Simulation summary

orthorhombic Co₂SiO₄ (Pnma) / HSEsol / magnetic moment per atom 0.21 μB/atom
orthorhombic CoInZrSe₃ (Cmcm) / r²SCAN / shortest Co–Se distance 2.38 Å / shortest Zr–Se distance 2.71 Å / shortest In–Se distance 3.20 Å
monoclinic Cu₂MgSiTeSe₃ (Cm), v_Te / r²SCAN with HSE06 band edges (remark: further charges may be stable) / (2+/1+) level relative to the valence band maximum 0.17 eV / (2+/1+) level's depth below the conduction band minimum 1.61 eV / (1+/0) level relative to the valence band maximum 0.42 eV / (1+/0) level's depth below the conduction band minimum 1.35 eV
monoclinic SrMn₃(P₂O₇)₂ (P2₁/c) / r²SCAN+U shifted to the HSE06 gap / direct-transition absorption onset at α = 1 × 10⁴ cm⁻¹ 6.05 eV / computed absorption onset relative to the band gap 0.83 eV / direct-transition absorption onset at α = 10 × 10⁴ cm⁻¹ 7.88 eV / α at 589 nm (direct transitions only) 0.00 per μm / limiting efficiency of a 0.5-micrometre-thick solar cell based on the direct absorption spectrum 0.0 %
orthorhombic Co₂NiGe₂ (Pmma) / r²SCAN / plasma energy 4.12 eV / rms Fermi velocity ⟨v_F²⟩^(1/2) 4.21 ×10⁵ m/s / ρ·λ 12.7 ×10⁻¹⁶ Ω m² / minimum plasma frequency 2.50 eV / ωp,max 6.14 eV / ρλ product along the best axis 6.08 ×10⁻¹⁶ Ω m²
Hf2Ti3N4 (P-3m1), (0001) surface, ending in Ti over N and Hf / r²SCAN / direction-averaged surface stress (tensile positive) 0.9 N/m
monoclinic MnPS₄ (C2/m), temp. 300 K / r²SCAN+rVV10 / median group velocity of heat-carrying phonons along the direction of lowest thermal conductivity 1.7 km s⁻¹ / median phonon lifetime (heat-carrying modes, minimum-κ direction) 66 ps
cubic Sr(NO₃)₂ (Pa3̄) / SCAN / elastic stiffness constant C33 51.1 GPa / elastic stiffness constant C44 20.4 GPa / elastic stiffness constant C66 20.4 GPa [observed: C44 = 15.9 GPa (cubic, single crystal, 293 K)]
monoclinic Ta₆Mo₂Rh (C2/m) / r²SCAN / C11 371 GPa / C12 170 GPa / C13 157 GPa / C22 376 GPa / C23 171 GPa / C33 372 GPa
trigonal SrGeSi₄ (P3̄m1) / r²SCAN / mass per unit volume 3.38 g/cc / energy relative to competing phases 42 meV/atom / cohesive energy (E_coh) 4.26 eV/atom / Fermi-level density of states 0.05 per eV per atom
orthorhombic Ca₆Rh₂Sn (Immm) / r²SCAN / Fermi-level DOS projected onto Ca 3d orbitals (per eV per Ca atom) 0.25 / Fermi-level DOS projected onto Rh 4d orbitals (per eV per Rh atom) 0.36 / Fermi-level DOS projected onto Sn 5s orbitals (per eV per Sn atom) 0.032 / Fermi-level DOS projected onto Sn 5p orbitals (per eV per Sn atom) 0.30
alpha-Ti (P6₃/mmc) / r²SCAN / unscreened intraband plasma energy 3.93 eV / unscreened plasma energy (minimum over polarisation directions) 3.87 eV / position of the lowest plasmon resonance 6.45 eV / quasi-static Q_LSPR (−ε1/ε2) at 633 nm 0.03 / solar absorptance at zero transmittance 40 % / luminous transmittance T_lum for a 10 nm thin film 16 % [observed: plasma energy = 2.52 eV (Drude fit by eye to infrared optical constants)]
monoclinic C₁₂H₁₂CoO₆ (P2₁/c) / r²SCAN+rVV10 / magnetic moment per atom 0.10 μB/atom
HfTiS2Se2 (Pm), sheet, 1 layer / rVV10 / cleavage energy 0.36 J m-2
cubic CsWF₇ (Pa3̄) / r²SCAN (remark: without LO-TO splitting) / highest optical phonon frequency at Γ 698 cm^-1
tetragonal SrAu₂Al₂ (I4/mmm) / r²SCAN / real part of the dielectric function at 633 nm -10 / imaginary permittivity ε″ at 633 nm 18
BaCuAs2 (Cmcm) / r²SCAN / absorption cross section per unit volume of a small sphere in water from 400 to 700 nm 19 μm²/μm³ / absorption cross section per unit volume of a small sphere in water from 700 to 1350 nm 7.8 μm²/μm³
trigonal ordered ScPt₂In₀.₅Al₀.₅ (P3̄m1) / r²SCAN / interband contribution to ε2 at 0.5 eV 70 / interband contribution to ε2 at 0.75 eV 49 / interband contribution to ε2 at 1 eV 29 / interband contribution to ε2 at 1.25 eV 16 / interband contribution to ε2 at 1.5 eV 13 / interband contribution to ε2 at 2 eV 13
Sc8VCu2 (C2/m) / PBEsol / magnetic moment per atom 0.27 μB/atom
Hf₀.₇Sr₀.₃O₁.₀₃N₀.₄₄ on top of gallium nitride / r²SCAN with hybrid band edges (remark: a learned potential made the glass; this method failed a lab check: barrier for electrons) / conduction band discontinuity (Hf₀.₇Sr₀.₃O₁.₀₃N₀.₄₄ relative to GaN) 1.57 eV
triclinic C₁₀H₁₂FeN₆O₂PdS₄ (P1̄) / HSE06 / computed min. direct gap 1.39 eV
HfB (Cmcm) / r²SCAN / transverse sound velocity vt of the polycrystalline aggregate 3.812 km s⁻¹ / Debye temperature from elastic constants 532.9 K
monoclinic Li₃Mg₂PaSe₆ (C2/m) / r²SCAN / V/N 21.4 A^3/atom
AgNiSe2 (R-3m) / r²SCAN / formation energy -0.21 eV/atom
rhombohedral Ba₂Mg(BO₃)₂ (R3̄m), F_O / HSE06 / (1+/1-) level relative to the valence band maximum 4.15 eV / (1+/1-) level's depth below the conduction band minimum 2.46 eV
monoclinic Ba₆Bi₂NSe (P2₁/c) / r²SCAN+rVV10 / spontaneous magnetization 0.027 T / spin polarisation P(EF) 77 %
tetragonal Sr₂Pd₄InSn₃ (P4̄m2) / r²SCAN / electronic density of states N(EF) with SO coupling 0.51 per eV per atom
CsCl-type TiRu / PBEsol / electronic density of states near the Fermi level (within about 0.2 eV) 0.263 states/eV per atom / average Fermi velocity 6.892 10⁵ m/s / shear modulus (VRH average) 117.2 GPa / Hill-averaged Young's modulus 301.6 GPa / elastic stiffness constant C11 452.4 GPa / elastic stiffness constant C12 126.4 GPa
Ag2CdGeS4 (I-4), +2.25% biaxial strain in the (001) plane / LDA / minimum optical phonon frequency ω_min at the Γ point (imaginary modes negative) 25.61 cm^-1
Ti4CrBi2 (I4/mcm), (210) surface / r²SCAN+rVV10 / γ_surf 1.49 J m-2
rhombohedral Zn₂ScAl₃O₈ (R3̄m) / MACE-MPA-0 (machine-learned potential) / bulk modulus 180 GPa
orthorhombic NiPdPtAl (Pmmm) / r²SCAN+SOC / spin magnetisation 0.17 T